Calculated properties

compound, space group, system, theory, average volume per atom [Å3/atom], lab value
HgLiKTe₂, No. 119, -, r2SCAN+rVV10, 30.4, -
NbHSe₂, No. 160, -, r2SCAN+rVV10, 17.0, -
Li3ClBr2, Imm2, -, GGA-PBEsol, 23.0, -
InGaSb2Se2Te4, Pm, -, DFT-LDA, 27.4, -
Sn₆AuCu₃, No. 166, -3% uniaxial deformation along [0001], r2SCAN+SOC, 21.3, -
CuRa₂Ge₂O₇, No. 113, -, r2SCAN+U, 17.1, -
LiTlPuCl5, C2/c, -, r2SCAN+U, 30.9, -
V₅Ge₂B, No. 140, -, r2SCAN meta-GGA, 12.4, -
Ta₂TiSi₆, No. 21, -, r2SCAN meta-GGA, 14.3, -
MgIn2SeS3, P41, -, r2SCAN+rVV10, 22.8, -
Co₂MoNb₃, No. 42, -, r2SCAN meta-GGA, 15.0, -
Na₃SeO₄F, No. 215, -, r2SCAN meta-GGA, 13.9, -
MgSc, No. 129, -, r2SCAN meta-GGA, 23.7, -
Al₃CuAg₂, No. 6, -, r2SCAN+D3(BJ)-ATM, 15.3, -
Pb5Se4Te, R-3m, -1% biaxial strain in the (0001) plane, HSE06 hybrid DFT, 30.1, -
MgZn3Cd2S2Se4, Cm, -, GGA-PBEsol, 23.7, -
GaTaSc, No. 129, -, SevenNet-l3i5 (machine-learned potential), 19.6, -
Li7NpO6, R3, -, r2SCAN+U, 10.1, -
Ga₅Mn₂, No. 127, under 3 GPa, PET-OMat-S (machine-learned potential), 14.5, "Ga5Mn2 (P4/mbm) at ambient pressure: volume = 15.19 Å³/atom (293 K, diffraction)"
Tl2SeS4, C2/m, -, r2SCAN+rVV10, 24.8, -
CoMn₅Ta₆, No. 71, -, r2SCAN meta-GGA, 14.2, -
AlPtTiLi, No. 216, -, r2SCAN+rVV10, 14.2, -
Pt₅Hf₃, No. 123, -, r2SCAN meta-GGA, 17.4, -
RbLiTa2O6, Pmm2, -, HSE06 hybrid DFT, 12.8, -
Pt₄Tm₃, No. 148, -, r2SCAN meta-GGA, 19.5, -
Y2LaScS6, C2/m, -, GGA-PBEsol, 22.4, -
W₅V₃, No. 229, -, OFR2, 14.7, -
AlZnPtNi, No. 216, -, r2SCAN meta-GGA, 13.1, -
In₅RhZr, No. 123, -, r2SCAN meta-GGA, 21.7, -
TiFe2Ga, Fm-3m, -1.5% biaxial strain in the (001) plane, MACE-MPA-0 (machine-learned potential), 12.3, unstrained TiFe2Ga (Fm-3m): volume = 12.54 Å³/atom (diffraction)
wurtzite boron phosphide, -, -, DFT-LDA, 11.4, BP (F-43m): volume = 11.77 Å³/atom (diffraction)
HfRhP, Pnma, +3% biaxial strain in the (001) plane, SevenNet-0 (machine-learned potential), 15.6, -